With PBEsol, we obtain for CsNb₆S₈ (space group P6̄, no. 174) a total magnetic moment per atom of 0.00 μB/atom.

With r2SCAN+rVV10, we obtain for Sr₃InP₃ (space group Pnma, no. 62) (for T = 300 K) a median group velocity vg of the heat carriers in the direction of maximum thermal conductivity of 1.5 km/s and a median phonon scattering time for heat-carrying modes in the direction of best heat conduction of 9.3 ps.

Calculations on Zr₂PtGe₂ (space group P4/mbm, no. 127) with r2SCAN yield a Zr 4d partial density of states at the Fermi level per eV per Zr atom of 1.03, a Pt 5d partial density of states at the Fermi level per eV per Pt atom of 0.42, a Ge 4s partial density of states at the Fermi level per eV per Ge atom of 0.006 and a Ge 4p partial density of states at the Fermi level per eV per Ge atom of 0.11.

Calculations on the Mg_Sc defect in yttrium scandate (space group Pnma, no. 62) with r2SCAN with HSE06 band edges yield a number of unpaired electrons in the +1 charge state of 0.00, a number of unpaired electrons in the 0 charge state of 1 and a number of unpaired electrons in the -1 charge state of 0.00.

With r2SCAN, we obtain for V₆MnNi (space group Pm3̄, no. 200) an elastic constant C11 of 352 GPa, an elastic constant C12 of 95.2 GPa and an elastic constant C44 of 87.3 GPa.

With r2SCAN with HSE06's shift, we obtain for amorphous 47.9SnO₂–19.8Ga₂O₃–32.3ZnO (mol%) (remark: a learned potential made the glass) an index of refraction (n) for 633 nm light of 2.001.

Calculations on the Ge_Sn defect (site 4 of 4) in SrMg₂Sn₄ (space group P1̄, no. 2) (substituted fraction x = 1/16) with PBEsol yield an electronic density of states near the Fermi level (within about 0.4 eV) of 0.413 states/eV per atom.

With r2SCAN, we obtain for amorphous 62Ga₂O₃–38Al₂O₃ (mol%) (remark: a learned potential made the glass) a static relative permittivity εr of 10.332.

With PBEsol, we obtain for BaCdO₂ (space group P3₁21, no. 152) a lowest optical phonon frequency at Γ (imaginary shown as negative) of 23.57 cm-1, an orientationally averaged electronic relative permittivity εr,∞ of 4.552 and an orientationally averaged refractive index in the long-wavelength limit of 2.134.

Calculations on Rh2Pd3Pt2 (space group P-1) with r2SCAN yield a calculated band gap in the presence of spin-orbit coupling of 0.00 eV.

Calculations on Ni3IrTe8 (space group C2/m) with r2SCAN+rVV10 yield a V/N of 23.2 Å³/atom.

With r2SCAN+rVV10, we obtain for C₁₄H₂₈Cu₂O₂₀ (space group P1̄, no. 2) a per-atom electron population of the occupied O(2p) states of 4.9 and an oxygen 2p band centre (filled states only, valence band top at zero) of -4.26 eV.

With HSE06, we obtain for Y₂BrCl₂ (space group C2/m, no. 12) a calculated direct gap Eg^dir of 1.31 eV and a calculated band gap in the presence of spin-orbit coupling of 1.20 eV.

Calculations on TcNi (space group P4/mmm, no. 123) with r2SCAN yield a density ρ of 10.54 g/cm^3, an energy relative to competing phases of 126 meV/atom, a cohesive energy of the solid of 5.40 eV per atom and an electronic DOS g(EF) of 0.92 per eV per atom.

With r2SCAN + spin-orbit coupling, we obtain for electrons in PaOBr3 (space group C2/m) (remark: The electrons are so heavy that they may hop rather than move in bands, which the calculation assumes) a Seebeck coefficient α for a doping density of 1e+18/cm³ at 600 K of -834 μV/K, a Seebeck coefficient α for a doping density of 1e+19/cm³ at 600 K of -636 μV/K, a Seebeck coefficient α for a doping density of 1e+20/cm³ at 600 K of -437 μV/K and a Seebeck coefficient α for a doping density of 1e+21/cm³ at 600 K of -234 μV/K.

Calculations on an YGe(001)/K₂Te(110) stack with r2SCAN+rVV10 with HSE06 band edges (remark: this method failed a lab check: a barrier's change between two metals on one substrate) yield an electron barrier height of 0.746 eV and a hole barrier height of 2.04 eV.

With r2SCAN, we obtain for HgSn₂ZnTe₄ (space group C2/m, no. 12) an electronic density of states near the Fermi level (within about 0.2 eV) of 0.383 states/eV per atom.

Calculations on amorphous Hf0.9Si0.1O1.45N0.36 on monolayer WS2 with r2SCAN with hybrid band edges (remark: a learned potential made the glass; this method failed its lab check) yield a conduction band offset ΔEc (positive if lower in WS₂) of 1.685 eV and a valence band offset ΔEv (positive if lower in Hf₀.₉Si₀.₁O₁.₄₅N₀.₃₆) of 1.165 eV.

With the RPA on formation and cohesion (on r2SCAN's orbitals), we obtain for BaSrNI (space group R3̄m, no. 166) a compound formation energy from RPA total energies of -1.26 eV per atom and a cohesive energy in the random-phase approximation of 3.58 eV per atom.

With r2SCAN, we obtain for Hg₃S₂Se (space group P6₃mc, no. 186) (+3% equibiaxial strain in (0001)) a strain energy of 12.96 meV/atom and an average of the two in-plane principal stresses (tension taken as positive) of 2.524 GPa.

Calculations on ZrSb (space group Cmcm, no. 63) with r2SCAN yield a Zr–Sb nearest-neighbor distance of 2.85 Å.

With r2SCAN+rVV10 with HSE06 band edges, we obtain for the F_Te defect in Zn₂TeSe (space group Cm, no. 8) (Wyckoff position 2a (0.43, 0, 0.8)) an ε(+1/-1) − Ev of 1.34 eV and an Ec − ε(+1/-1) of 0.76 eV.

With r2SCAN, we obtain for the (010) surface of LaRu₂B₂ (space group Fddd, no. 70) (top layer B, then LaRu₂) a Δz of surface B (positive away from the slab center) of -0.32 Å.

Calculations on Sm₃BeCrS₇ (space group P6₃, no. 173) (for T = 600 K) with r2SCAN yield a lattice thermal conductivity along the a axis within a single 100 nm grain of 0.82 W/(m K), a phonon thermal conductivity in the b direction inside one 100 nm grain of 0.82 W/(m K) and a κL along c in a single 100 nm grain of 1.6 W/(m K).

With r2SCAN, we obtain for Ca₂Pt₅Cu₂In (space group P4/mbm, no. 127) a real part of the dielectric constant at a wavelength of 633 nm of -4.2 and an Im(ε) at 633 nm of 19.

With r2SCAN, we obtain for MgHgTe₂ (space group Pmn2₁, no. 31) an electron band mass of 0.11 m_e.

With r2SCAN + spin-orbit coupling, we obtain for holes in Sb2Se3 (space group R-3c) (remark: The undoped crystal's own electrons and holes change the coefficient by 10 μV/K or more up to 10¹⁸ per cm³ at 300 K, up to 10¹⁹ at 600 K and up to 10²⁰ at 900 K, and the second set's often at heavier doping and lower temperature too. Those values, of which some even have their sign reversed, hang on the gap, and on giving electrons and holes the same relaxation time. r2SCAN usually makes a gap too narrow. HSE06 gives these bands a gap of 0.30 eV) a peak relaxation-time-normalized power factor at 600 K with S at least 100 μV K⁻¹ in absolute value of 7.4 ×10¹⁰ W/(m K² s).

Calculations on platinum digermanide (space group Pnnm, no. 58) with r2SCAN yield a square root of the per-axis mean-square displacement (MSD) of Pt at 0 K of 0.031 Å and a square root of the per-axis mean-square displacement (MSD) of Ge at 0 K of 0.040 Å.

Calculations on Sr6CrN5 (space group P63/mcm) with r2SCAN yield a m* of holes parallel to the (001) plane of 39 m_e and a c-axis hole effective mass of 34 m_e.

With r2SCAN+rVV10, we obtain for CHN₅O₃ (space group Cc, no. 9) a per-atom electron population of the occupied O(2p) states of 4.4 and an oxygen 2p band centre (filled states only, valence band top at zero) of -2.86 eV.

Calculations on lithium metal (space group I4/mmm, no. 139) with PBEsol yield a bulk modulus B of 14 GPa. As measured, Li (Im-3m) has a bulk modulus of 11.6 GPa (experimental value quoted from Kittel's table).

Calculations on C₁₅H₁₀BrNO₂ (space group Cc, no. 9) with r2SCAN+rVV10 shifted to the HSE06 gap yield a threshold energy for direct absorption of 1 per micrometer of 3.84 eV, a calculated absorption onset energy minus bandgap of 0.03 eV, a threshold energy for direct absorption of 10 per micrometer of 3.89 eV, a direct absorption coefficient at 589 nm of 0.00 per μm and a limiting efficiency of a 0.5-micrometre-thick solar cell based on the direct absorption spectrum of 0.2 %.